Computed values

Cu4Pt3 [R3m] was studied in PBEsol, where its V/N equals 13.2 Å³ per atom.
Within PBEsol, Nb3Ti [P4/mmm] is found to have a V/N of 17.1 Å³ per atom.
Within r2SCAN, Al4Ga2Sc3 [C2/m] is found to have a V/N of 17.9 Å³ per atom.
GaHfNi2 [Fm-3m] was studied in r2SCAN, where its V/N equals 13.7 Å³ per atom. Experiment gives it a volume of 13.81 Å³/atom (diffraction).
CdGaBiTe [R3m] was studied in PET-OMAD-S (machine-learned potential), where its V/N equals 32.9 Å³ per atom.
Within r²SCAN+rVV10, AlHSe [Pnnm] is found to have a V/N of 18.8 Å³ per atom.
Within PET-OMAD-S (machine-learned potential), AlScCs2Te4 [C2] is found to have a V/N of 41.1 Å³ per atom.
Within r2SCAN, Ti13Ni2 [P-1] is found to have a V/N of 16.2 Å³ per atom.
Within rev-vdW-DF2, MoCu2Se4 [Fmm2] (remark: doubtful: it relaxed to a cell whose proportions differ from the given one's by over 8%) is found to have a V/N of 23.3 Å³ per atom.
Within PET-MAD-S 1.6 (machine-learned potential), Cs2TaOBr5 [I4mm] (at 1.5 GPa) is found to have a V/N of 31.0 Å³ per atom.
Mg3CuSbF5 [P4/nbm] was studied in r²SCAN+rVV10, where its V/N equals 13.6 Å³ per atom.
rutile-type ruthenium oxide ((110) plane strained biaxially by +0.5%) was studied in AM05, where its V/N equals 10.3 Å³ per atom. In experiments on unstrained RuO2 (P42/mnm), the volume is 10.46 Å³/atom (diffraction).
Within r²SCAN+rVV10, Na6Ge2Se7 [C2/c] is found to have a V/N of 25.8 Å³ per atom. Experimentally, Na6Ge2Se7 (C2/c) has a volume of 26.40 Å³/atom (293 K, diffraction).
Within r2SCAN, In3MgSr3 [C2/m] is found to have a V/N of 34.1 Å³ per atom.
Within PET-OMat-S (machine-learned potential), Al3P2As [P3m1] is found to have a V/N of 21.7 Å³ per atom.
Within PET-OMat-S+D3(BJ) (machine-learned potential), C6H6S6 [P21/c] (+0.8% uniaxial strain along [010]) is found to have a V/N of 12.9 Å³ per atom. Experiment gives unstrained C6H6S6 (P21/c) a volume of 14.51 Å³/atom (293 K, diffraction).